{"formula": "KMnPO3F3", "sg": "P21/c", "xc": "r2SCAN+U", "V/N [Å³/atom]": 13.3, "lab value": "volume = 13.12 Å³/atom (120 K, diffraction)"}